DFT results

LiK2BiCl6 in R3, constrained to the LiAg2BiCl6 lattice
functional: DFT-PBEsol
lowest optical-branch frequency at the BZ center (negative for an imaginary mode): 10.22 cm^-1
average ε∞: 3.563
long-wavelength refractive index n∞ averaged over polarisation directions: 1.888
extraordinary minus ordinary refractive index: 0.018

CaO3 in Aea2
functional: DFT-r2SCAN
magnetic moment: 0.00 Bohr magnetons per atom

Sc2S3 in Fddd
functional: DFT-HSE06
mean atomic volume: 21.3 A^3/atom

LaRhSi in P2_13
functional: DFT-r2SCAN
principal component of the electric field gradient at the lanthanum site: -0.79 ×10²¹ V/m²
asymmetry parameter η of the La EFG tensor: 0.00
size of the La NMR quadrupolar coupling CQ: 3.95 MHz
maximum lanthanum nuclear quadrupole resonance (NQR) frequency: 0.847 MHz
principal component of the electric field gradient at the rhodium site: 11.4 ×10²¹ V/m²
asymmetry parameter η of the Rh EFG tensor: 0.00

Ca3HfZr2As6 in C2/m
functional: DFT-HSE06
calculated bandgap energy: 0.00 eV

Lu2MoO6 in C2/c
functional: G0W0 from r2SCAN
calculated smallest vertical QP gap minus fundamental QP gap (G₀W₀ without e–h interaction): 0.02 eV

rock-salt BaSe in Fm-3m
functional: DFT-HSE06
calculated bandgap energy: 2.81 eV
experimental value: band gap = 3.6 eV

Cu2PuBr6 in P2_1/c
functional: r2SCAN+U+rVV10
μ_0M_s: 0.18 T